BLYP gives BaAl2SnO6 in R3 a direction-averaged hole mass mh (harmonic mean) of 1.399 m_0.
r2SCAN meta-GGA predicts that La2Ni17 in R-3m has a density of 8.73 g/cc, an energy above the lowest-energy combination of other phases of 25 meV/atom, a cohesive energy per atom of 4.70 eV atom⁻¹ and a density of states at the Fermi level of 1.00 per eV per atom.
Measurements on AgI (P63mc) at ambient pressure find a volume of 34.03 Å³/atom (diffraction). CHGNet 0.3.0 (machine-learned potential) gives β-AgI in P63mc (at 1 GPa) (remark: doubtful: it relaxed to a cell whose proportions differ from the given one's by over 8%) a mean atomic volume of 35 Å³ per atom.
r2SCAN meta-GGA gives a (1 1 0)-oriented surface of SrIr2Al4 in I4/mcm (alternate slab termination) a surface energy σ of 1.4 J/m².
DFT (PBEsol) predicts that BiSbS3 in P21/m has a high-frequency dielectric constant of 13.64, a wavenumber of the lowest optical phonon at the Γ point of 40 1/cm, a highest optical phonon frequency for q → 0 including the nonanalytic term of 318 1/cm and an average frequency ω_avg of the polar lattice vibrations of 74 1/cm.
DFT (PBE) gives PdGa in Pm-3m a calculated bandgap energy of 0.0 eV.
r2SCAN meta-GGA gives Ca2(CN2)Te in C2/m a magnetic moment of 0.0 μ_B/atom.
DFT (PBEsol) gives MgCdHgS3 in P3m1 (remark: doubtful) a relative permittivity εr (electronic contribution, averaged over directions) of 6.939 and a direction-averaged n(0) of 2.634.
r2SCAN meta-GGA predicts that lithium borohydride in F-43m has a mean atomic volume of 14 Å³ per atom.
When CdCl2 (R-3m) is measured, the density is 4.05 g/cm³ (298 K). vdW-DF3-opt2 predicts that cadmium chloride in R-3m has a density of 4.12 g/cc.
r2SCAN+rVV10 gives CsKPtP2 in Cmcm a density of 5.15 g/cc, an energy above the lowest-energy combination of other phases of -12 meV/atom and a cohesive energy per atom of 3.67 eV atom⁻¹.
HSE06 hybrid DFT predicts that TiVN3 in Cc has a calculated bandgap energy of 2.2 eV.